DFT results

| Formula | Symmetry | Case | Functional | Remark | Result | measured |
|---|---|---|---|---|---|---|
| ScRuSi | P-62m | - | r2SCAN | metallic, and in good metals electrons carry most of the heat | Wiedemann–Franz estimate of κ_e at T = 300 K 8.3 W/m·K; Pugh ratio (K/G) 1.56; speed of longitudinal sound waves 7.08 km/s; S-wave velocity V_S 4.16 km/s; v_m 4.61 km/s; θ_Debye 552 K; minimum lattice thermal conductivity κ_min 1.4 W/m·K | ScRuSi (orthorhombic Co2P-type (TiNiSi-type), Pnma): Debye temperature = 388 K (calorimetric, low-temperature specific heat) |
| Ba4PdTi2O10 | Cmce | - | r2SCAN | - | number of electrons in occupied 5p states per Ba atom 5.9; VBM-referenced center of mass of the occupied Ba 5p partial DOS -10.90 eV; number of electrons in occupied 4d states per Pd atom 7.9; VBM-referenced center of mass of the occupied Pd 4d partial DOS -3.75 eV; number of electrons in occupied 3d states per Ti atom 2.0; VBM-referenced center of mass of the occupied Ti 3d partial DOS -3.10 eV | - |
| diamond cubic Si | Fd-3m | In on Si's site next to interstitial Si | HSE06 | - | binding energy E_b for (In(Si)–Si(i))⁺ from In(Si)⁻ + Si(i)²⁺ (energy cost of separating the pair) 1.42 eV; binding energy E_b for (In(Si)–Si(i))⁰ from In(Si)⁻ + Si(i)⁺ (energy cost of separating the pair) 0.98 eV | - |
| ordered PbMg3Se2Te1.5S0.5 | Fmm2 | - | GLLB-SC | - | calculated bandgap 2.51 eV | - |
| CaMo4Au2 | P4mm | - | r2SCAN | - | density 10.96 g cm⁻³; decomposition energy (negative if stable) 225 meV atom⁻¹; crystal binding energy relative to isolated atoms 4.59 eV per atom; density of states at the Fermi energy 0.67 per eV per atom | - |
| LaHg2 | P6/mmm | - | r2SCAN | - | imaginary part of the interband dielectric function at 0.5 eV 35; imaginary part of the interband dielectric function at 0.75 eV 33; imaginary part of the interband dielectric function at 1 eV 34; imaginary part of the interband dielectric function at 1.25 eV 26; imaginary part of the interband dielectric function at 1.5 eV 25; imaginary part of the interband dielectric function at 2 eV 16 | - |
| K3LiP2O7 | C2221 | - | r2SCAN | - | electron mass parallel to the c-axis 0.50 m0; effective mass of electrons along the crystallographic a axis 0.52 m0; electron effective mass along b 0.54 m0 | - |
| Ag2CdSnSTe3 | P1 | - | HSE06 | - | E − E(Cm order, 67% unlike pairs) -6.111 meV atom⁻¹ | - |
| FeGaO4 | I41md | - | r2SCAN | - | net magnetization 0.00 μB/atom | - |
| Sr2YPtO6 | P21/c | - | r2SCAN | - | bulk elastic modulus 149 GPa | - |
| ordered Sc0.4In0.2Al0.4N | P-1 | - | r2SCAN | - | E_form -1.34 eV per atom | - |
| ScHf2Pd3 | P4/mmm | - | r2SCAN | - | Re(ε) at 633 nm -6.7; imaginary part of the dielectric constant at a wavelength of 633 nm 7.3 | - |
| chalcopyrite CuInTe2(001) with a tetragonal TaMoN(001) overlayer | - | - | r2SCAN+rVV10 with HSE06 band edges | this method failed a lab check: a barrier's change between two metals on one substrate | φ_Bn 0.80 eV; φ_Bp 0.03 eV | - |
| MgSiAs2 | Pna21 | - | PBEsol | - | atomic volume 23.4 Å³ per atom | - |
| ZnMnF4 | P21/c | - | r2SCAN+U and HSE06 | - | maximum polar-mode LO frequency ω_LO 506 cm⁻¹ | - |
| HgTi2O5 | P-1 | - | r2SCANh | - | electronic dielectric constant 5.05; frequency of the softest optical mode at the Brillouin-zone center 53 cm⁻¹; highest zone-centre phonon wavenumber with the longitudinal-optical (LO) correction 900 cm⁻¹ | - |
| CaAuAl4Ge2 | R-3m | - | optB88-vdW | - | density of states within about 0.2 eV of the Fermi energy 0.169 states/eV per atom | - |
| LaEu2SnN | P4/mmm | - | r2SCAN+rVV10 | - | ρλ along the worst axis 122 ×10⁻¹⁶ Ω m²; current spin polarization 7 % | - |
| Pt2Cu2InSn | I4mm | - | HSE06 | without LO-TO splitting | maximum zone-center phonon frequency (no LO-TO splitting) 200 cm⁻¹ | - |
| CrMnSe4 | P2/m | - | HSE06 | doubtful: it includes the strain energy of another functional's geometry | E_form -0.57 eV per atom | - |
| TaCoMo | P-4m2 | (2+2) SL | PET-OMat-S (machine-learned potential) | - | E_form -0.03 eV per atom | - |
| HfSn2S5Se | Cm | - | rev-vdW-DF2 | - | CBM effective mass 1.00 m0 | - |
| AgCrZrS4 | P2/m | - | r2SCAN | - | atomic volume 20.4 Å³ per atom | - |
| Ba2GeTe2S2 | P21/m | calculated at 300 K | r2SCAN+rVV10 | - | κ_L 1.2 W/m·K; isotopically pure lattice thermal conductivity 1.3 W/m·K; κ_L at 100 nm grain size 0.92 W/m·K; lattice thermal diffusivity (D_lat) 1.0 mm²/s; isochoric heat capacity per unit volume 1.23 MJ/(m³ K); anharmonic phonon linewidth as a percentage of phonon frequency (weighted by heat capacity) 2.3 | - |
| Ba2SrTe3 | P-3m1 | - | r2SCAN+rVV10 | - | modulus of rigidity 19.8 GPa; Young modulus 49.8 GPa; negative ratio of transverse to axial strain 0.25; density 5.02 g cm⁻³; bulk modulus (K) 33.7 GPa; universal anisotropy index A^U 1.4 | - |
| PdSe2Cl6 | P-1 | P = 4 GPa | r2SCAN+D3(BJ) | without LO-TO splitting | maximum zone-center phonon frequency (no LO-TO splitting) 410 cm⁻¹ | - |
| BaGeTeO6 | P-6c2 | K on Ba's site, in the growth that favours it most | r2SCAN with HSE06 band edges | - | defect formation enthalpy with the Fermi energy at midgap 0.59 eV | - |
| RbPaS3 | Pm-3m | nitrogen-for-sulfur substitution, defect formation energy minimized over growth conditions | r2SCAN+rVV10 with HSE06 band edges | - | ΔE_f(q = +3) with the Fermi energy at the VBM 2.56 eV; ΔE_f(q = +2) with the Fermi energy at the VBM 2.29 eV; ΔE_f(q = -1) with the Fermi energy at the VBM 2.65 eV | - |
| Ca2PdSi3 | P6/mmm | - | r2SCAN | - | imaginary part of the interband dielectric function at 3 eV 13; imaginary part of the interband dielectric function at 5 eV 5.8 | - |
| MgTi4GaC2 | P-6m2 | - | r2SCAN | - | wavelength at the reflectance minimum 430 nm; reflectivity at the dip 39 % | - |
| Bi2ZnNiO6 | P21/c | - | r2SCAN+U | - | abs(C_Q) for Zn 9.61 MHz; highest NQR transition frequency for Zn 2.78 MHz; principal EFG component V_zz at the Ni site 1.88 ×10²¹ V/m²; quadrupole asymmetry parameter for nickel 0.47; abs(C_Q) for Ni 7.37 MHz; highest NQR transition frequency for Ni 3.82 MHz | - |
| ordered Mg0.5Zn0.5S | P-4m2 | - | r2SCAN | - | modulus of rigidity 26.5 GPa; Young modulus 70.5 GPa; negative ratio of transverse to axial strain 0.33; density 3.03 g cm⁻³; bulk modulus (K) 68.3 GPa; universal anisotropy index A^U 1.0 | - |